Crystal & Space group & System & Theory & Average volume per atom [A^3/atom] & lab value \\
\hline
orthorhombic MgSi$_{2}$O$_{5}$ & Cmcm & - & N12 & 9 & - \\
monoclinic Re$_{2}$O$_{3}$Cl$_{7}$ & P2$_{1}$/c & - & r2SCAN+rVV10 & 22 & - \\
rhombohedral Ca$_{2}$Au$_{9}$Bi & R$\bar{3}$m & - & r²SCAN & 21 & - \\
monoclinic H$_{8}$NC$_{3}$Cl & P2$_{1}$/c & +1.2% uniaxial strain along [010] & r2SCAN+D3(BJ)-ATM & 9 & unstrained H8NC3Cl (P21/c): volume = 9.43 Å³/atom (293 K, diffraction) \\
rhombohedral BaSrPtGa & R3m & - & MACE-MPA-0 (machine-learned potential) & 37 & - \\
tetragonal ScNi$_{2}$RuB & P4/mmm & - & r²SCAN & 12 & - \\
CdI2-type hafnium ditelluride & - & at 0.5 GPa & rev-vdW-DF2 & 30 & - \\
Ca3LaY3O9 & R3 & - & r²SCAN & 16 & - \\